Calculated properties

ZrRh2 in C2/m | DFT (r2SCAN) | imaginary part of the dielectric constant due to interband transitions at 0.5 eV: 83 | imaginary part of the dielectric constant due to interband transitions at 0.75 eV: 45 | imaginary part of the dielectric constant due to interband transitions at 1 eV: 33 | imaginary part of the dielectric constant due to interband transitions at 1.25 eV: 30 | imaginary part of the dielectric constant due to interband transitions at 1.5 eV: 28 | imaginary part of the dielectric constant due to interband transitions at 2 eV: 24
Li2CaGeO4 in I-42m, Li on Ge's site | r2SCAN with HSE06 band edges | (2+/3+) charge transition level above the VBM: 0.42 eV | (2+/3+) charge transition level below the CBM: 5.76 eV | (−/0) charge transition level above the VBM: 2.04 eV | (−/0) charge transition level below the CBM: 4.13 eV | (3−/2−) charge transition level above the VBM: 3.71 eV | (3−/2−) charge transition level below the CBM: 2.46 eV
SnS2 in R-3m, evaluated at temperature T = 300 K | r2SCAN+rVV10 | phonon frequency below which 50% of the heat is carried for a grain size of 100 nm: 77 cm⁻¹ | phonon frequency below which 90% of the heat is carried for a grain size of 100 nm: 161 cm⁻¹
SrMg4Ge2 in P42/mnm | DFT (r2SCAN) | real part of the dielectric function at 633 nm: 5.6 | imaginary part of the dielectric constant at a wavelength of 633 nm: 26
CoGeF6 in R-3 | hybrid DFT (HSE06) | calculated band gap: 5.20 eV
CuS2 in Pa-3, (210) surface, top layer a half layer of S, then a half layer of Cu, a half layer of S and S | DFT (r2SCAN) | surface energy σ: 0.43 J/m2
Cs3BiPu2Te6 in C2/m | r2SCAN+rVV10 shifted to the HSE06 gap | RI at 589 nm (close to the ab-plane normal): 2.52 | refractive index at 589 nm nearly normal to the ac plane: 2.78 | n (λ = 589 nm, E at 6° to a): 2.80
Li4RhZrO6 in C2 | r2SCAN shifted to the HSE06 gap | long-wavelength refractive index: 2.29 | electronic dielectric constant: 5.23 | 589 nm refractive index: 2.23 | long-wavelength refractive-index anisotropy: 0.288 | Δn(589 nm): 1.059 | direct absorption edge (α = 1 μm⁻¹): 1.80 eV
ordered Sr0.5Ca0.5CuSb in P-3m1 | DFT (r2SCAN) | Fermi-level density of states: 0.018 per eV per atom
Cu2CoSnSe4 in I-42m | DFT (r2SCAN) | average volume per atom: 22.6 A^3/atom; vs experiment: volume 22.72 Å³/atom (diffraction)
C21H44LiN3Si2 in P1 | r2SCAN+rVV10 | average volume per atom: 8.4 A^3/atom
Bi2(SO4)3 in R-3 | DFT (r2SCAN) | mass per unit volume: 4.07 g/cc; vs experiment: Bi2(SO4)3 (phase not stated): density 5.08 g/cm³
AuIn3Sn2S8 in R3m | DFT (r2SCAN) | interband absorption onset energy: 0.78 eV | opaque-surface solar absorptance α_sol: 71 % | daylight transmittance of a 10 nm film: 60 % | spectral extent of optical hyperbolicity: 0.00 eV | average interband contribution to Im(ε) in the 800–2500 nm range: 3.8
Mg2Ti3O8 in P63mc | DFT (r2SCAN) | mn* parallel to the (001) plane: 1.9 m₀
BaPd2Bi2 in P21/m | r2SCAN+rVV10 | bare conduction-electron plasma energy Ep: 3.95 eV | smallest eigenvalue of the unscreened plasma frequency tensor: 2.33 eV | energy of the lowest-lying plasmon: 10.67 eV | plasmonic FOM (−Re ε/Im ε) at 633 nm: 0.52 | opaque-surface solar absorptance α_sol: 43 % | daylight transmittance of a 10 nm film: 52 %
RhPt8Al2 in C2/m | PET-OMat-S (machine-learned potential) (remark: without LO-TO splitting) | maximum zone-center phonon frequency (no LO-TO splitting): 304 cm⁻¹
BaAl4S7 in Pmn21, Cl substituting for S (ClS), 2a site at (0, 0.86, 0.52) | hybrid DFT (HSE06) | (−/+) charge transition level above the VBM: 3.51 eV | (−/+) charge transition level below the CBM: 0.64 eV
ordered Ga0.25Al0.75N in Pm, N vacancy (VN), Wyck. 1a, frac. coords. 0.88 0 0.34, most defect-favoring growth limit | r2SCAN with HSE06 band edges (remark: further charges may be stable) | formation energy at the VBM for charge state -3: 19.68 eV
Fe3Al8 in C2/c | r2SCAN+DMFT at 600 K with a fixed double counting | spectral weight on magnetic ions normalised to the total at the poorer edge of the DMFT energy gap, assigned 0 if there is no gap or a broad band sets it: 0.00 % | DMFT average long-lived local moment per Fe atom: 0.14 Bohr magnetons
K3In2Br5 in I4/mmm, -2.4% biaxial strain in the (100) plane | DFT (r2SCAN) | calculated band gap: 1.81 eV
Ta32N3 in P2/m | DFT (r2SCAN) | Ta 5d electron count per atom (filled states): 4.0 | band center ε_5d − EF of occupied Ta states: -1.84 eV | N 2p electron count per atom (filled states): 4.0 | band center ε_2p − EF of occupied N states: -6.15 eV
Ba3Pd3Sn in Cmcm | DFT (r2SCAN) | imaginary part of the dielectric constant due to interband transitions at 3 eV: 8.4 | imaginary part of the dielectric constant due to interband transitions at 5 eV: 4.1
Sr4TeSI2 in P2/m | PET-OMat-S (machine-learned potential) | lowest zone-centre optic mode frequency (negative when imaginary): 49.76 cm⁻¹
FeIrP in F-43m | DFT (r2SCAN) (remark: elastically unstable) | elastic constant C11: 356 GPa | elastic constant C12: 128 GPa | elastic constant C44: 9.2 GPa